* Ti2NbVN4 [Cmmm]: DFT (PBEsol) wavenumber of the lowest-lying optical phonon at the Brillouin zone centre (negative if imaginary) 108.0 cm^-1
* In3AlSb3As [Pm]: PET-OMat-S (machine-learned potential) wavenumber of the lowest-lying optical phonon at the Brillouin zone centre (negative if imaginary) 25.00 cm^-1
* Ir2RhPt [P4mm]: DFT (PBEsol) wavenumber of the lowest-lying optical phonon at the Brillouin zone centre (negative if imaginary) 95.46 cm^-1, 300 K lattice-scattering resistivity in the basal plane 6.441 μΩ·cm, c-axis electron-phonon resistivity at 300 K 8.637 μΩ·cm, λ 0.357, conduction-electron mean free path at 300 K 7.795 nm
* YPt2Sn [Fm-3m]: LAK wavenumber of the lowest-lying optical phonon at the Brillouin zone centre (negative if imaginary) 26.51 cm^-1
* Y4Te2Se [R-3m]: PET-MAD-S 1.6 (machine-learned potential) wavenumber of the lowest-lying optical phonon at the Brillouin zone centre (negative if imaginary) 61.67 cm^-1
* 1T-SnSe2 [P-3m1], +2.4% biaxial strain in the (0001) plane, other dimensions held: revPBE+D3(BJ) wavenumber of the lowest-lying optical phonon at the Brillouin zone centre (negative if imaginary) 128.2 cm^-1
* CaGe2 [I4/mmm]: DFT (PBEsol) wavenumber of the lowest-lying optical phonon at the Brillouin zone centre (negative if imaginary) 109.6 cm^-1
* ordered Mg0.5Zn0.5O [R-3m], +0.8% uniaxial strain along [1-100]: rigid-ion Morse (force field) wavenumber of the lowest-lying optical phonon at the Brillouin zone centre (negative if imaginary) 189.2 cm^-1
* fluorite-type SrCl2 [Fm-3m]: DFT-LDA wavenumber of the lowest-lying optical phonon at the Brillouin zone centre (negative if imaginary) 160.5 cm^-1
* cubic perovskite CsCaBr3: DFT (PBEsol) wavenumber of the lowest-lying optical phonon at the Brillouin zone centre (negative if imaginary) 28.21 cm^-1
* Zr3Mo2N5 [R-3m]: PET-OMat-S (machine-learned potential) wavenumber of the lowest-lying optical phonon at the Brillouin zone centre (negative if imaginary) 103.7 cm^-1
* CrB-type NbB: DFT (PBEsol) wavenumber of the lowest-lying optical phonon at the Brillouin zone centre (negative if imaginary) 230.5 cm^-1, λ 0.231, conduction-electron mean free path at 300 K 17.02 nm
* cubic LaH2, +1% biaxial strain in the (001) plane, other dimensions held: DFT (PBEsol) wavenumber of the lowest-lying optical phonon at the Brillouin zone centre (negative if imaginary) 815.5 cm^-1, 300 K lattice-scattering resistivity in the basal plane 17.11 μΩ·cm, c-axis electron-phonon resistivity at 300 K 16.61 μΩ·cm, λ 0.198, conduction-electron mean free path at 300 K 10.26 nm [measured: unstrained LaH2 (Fm-3m): resistivity 30 μΩ cm (295 K)]
* ordered Cd0.5Hg0.5S0.5Se0.5 [P3m1]: PET-OMAD-S (machine-learned potential) wavenumber of the lowest-lying optical phonon at the Brillouin zone centre (negative if imaginary) 26.63 cm^-1
* ordered Hf0.6Zr0.4Se2 [P-3m1], -0.5% biaxial strain in the (0001) plane: MACE-MPA-0+D3(BJ) (machine-learned potential) wavenumber of the lowest-lying optical phonon at the Brillouin zone centre (negative if imaginary) 13.19 cm^-1
* CaIn2Al2 [Imm2]: PET-OMat-S (machine-learned potential) (remark: doubtful: it relaxed to a cell whose proportions differ from the given one's by over 8%) wavenumber of the lowest-lying optical phonon at the Brillouin zone centre (negative if imaginary) -27.58 cm^-1
* PrPd2Sb2 [I4/mmm]: MACE-MPA-0 (machine-learned potential) wavenumber of the lowest-lying optical phonon at the Brillouin zone centre (negative if imaginary) 26.44 cm^-1
* hexagonal Li3P [P6_3/mmc]: DFT (PBEsol) wavenumber of the lowest-lying optical phonon at the Brillouin zone centre (negative if imaginary) 127.4 cm^-1, κ_l,avg (300 K) 3.176 W m-1 K-1, in-plane (⊥ c) lattice thermal conductivity at 300 K 3.231 W m-1 K-1, phonon thermal conductivity along the c-axis at 300 K 3.068 W m-1 K-1, orientation-averaged phonon thermal conductivity at 300 K for isotopically pure material 3.196 W m-1 K-1
* ordered Hf0.5Zr0.5C [R-3m]: DFT (r2SCAN) wavenumber of the lowest-lying optical phonon at the Brillouin zone centre (negative if imaginary) 156.6 cm^-1
* D022 TiAl3, +1.5% biaxial strain in the (001) plane: SevenNet-l3i5 (machine-learned potential) wavenumber of the lowest-lying optical phonon at the Brillouin zone centre (negative if imaginary) 175.5 cm^-1
* AlCu [P4/nmm]: DFT (PBEsol) wavenumber of the lowest-lying optical phonon at the Brillouin zone centre (negative if imaginary) 143.5 cm^-1
* In3PAs2 [P3m1], -1% uniaxial strain along [0001]: GFN1-xTB (tight binding) wavenumber of the lowest-lying optical phonon at the Brillouin zone centre (negative if imaginary) 17.59 cm^-1
* TiCu [P3m1]: PET-OMAD-S (machine-learned potential) wavenumber of the lowest-lying optical phonon at the Brillouin zone centre (negative if imaginary) 87.35 cm^-1
* As2O3 [P-3m1]: DFT (PBEsol) wavenumber of the lowest-lying optical phonon at the Brillouin zone centre (negative if imaginary) -221.3 cm^-1, orientationally averaged electronic relative permittivity ε_r,∞ 11.17, mean long-wavelength refractive index 3.342 [measured: As2O3 (claudetite): refractive index 1.92 (at 589 nm, anisotropic crystal)]
* Nb2IrCu [Pmm2]: DFT (PBEsol) wavenumber of the lowest-lying optical phonon at the Brillouin zone centre (negative if imaginary) 74.99 cm^-1
* MgNiP [F-43m]: DFT-LDA wavenumber of the lowest-lying optical phonon at the Brillouin zone centre (negative if imaginary) 228.0 cm^-1
* In2NAs [P-4m2]: DFT (PBEsol) wavenumber of the lowest-lying optical phonon at the Brillouin zone centre (negative if imaginary) 71.85 cm^-1
* Al2ScInN4 [R-3m]: DFT (PBEsol) wavenumber of the lowest-lying optical phonon at the Brillouin zone centre (negative if imaginary) 115.8 cm^-1, orientationally averaged electronic relative permittivity ε_r,∞ 7.652, κ_l,avg (300 K) 11.11 W m-1 K-1, in-plane (⊥ c) lattice thermal conductivity at 300 K 13.23 W m-1 K-1, phonon thermal conductivity along the c-axis at 300 K 6.862 W m-1 K-1, orientation-averaged phonon thermal conductivity at 300 K for isotopically pure material 11.12 W m-1 K-1
* TaWCo6 [P-6m2]: PET-OMat-S (machine-learned potential) wavenumber of the lowest-lying optical phonon at the Brillouin zone centre (negative if imaginary) 98.86 cm^-1
* SiC [P-6m2], -0.5% biaxial strain in the (0001) plane: GFN1-xTB (tight binding) (remark: doubtful: it relaxed to a cell whose proportions differ from the given one's by over 8%) wavenumber of the lowest-lying optical phonon at the Brillouin zone centre (negative if imaginary) 12.45 cm^-1
* Ru, -1% biaxial strain in the (0001) plane: DFT-LDA wavenumber of the lowest-lying optical phonon at the Brillouin zone centre (negative if imaginary) 209.3 cm^-1
* RhPtRuAl3 [P4mm]: PET-OMat-S (machine-learned potential) wavenumber of the lowest-lying optical phonon at the Brillouin zone centre (negative if imaginary) 87.88 cm^-1